Computed values

a hybrid's calculation of manganese's light (HSE06 ΔSCF on r2SCAN+U's structure, scaled to measurement) predicts that ordered Mg0.5Cd0.25Zn0.25S (I-42m) has an emission energy Eem of Mn²⁺ of 2.189 eV.